Values from experiment

Measurements on Nd2CuO4 (I4/mmm, at a low temperature, by neutron scattering, for Cu) yield an ordered moment of 0.46 μB.
Measurements on FeAsO4 (P21/c, powder, for Fe, 4.2 K) yield an ordered moment of 4.01 μB.
By experiment, one obtains for LiCu2O2 (Pnma, give or take 0.15, the largest in an elliptical helix, the least 0.45 μB, at 12 K, by NMR and neutron diffraction, on a single crystal, for Cu) an ordered moment of 0.85 μB.
By experiment, one obtains for Fe3Ga (Fm-3m, for Fe) an ordered moment of 1.7 μB.
By experiment, one obtains for Cu0.968Mg0.032GeO3 (Pmma, for Cu, 1.3 K) an ordered moment of 0.34 μB.
By experiment, one obtains for Mn(BiSe2)2 (C2/m, for Mn, 4.2 K) an ordered moment of 3.45 μB.
Measurements on HoMnO3 (P63cm, roughly, at 2 K, by neutron diffraction, on a powder, for Mn) yield an ordered moment of 3.1 μB.
Measurements on Fe2.9GeTe2 (P63/mmc, hexagonal layered Fe3GeTe2 type, for Fe) yield an ordered moment of 1.5 μB.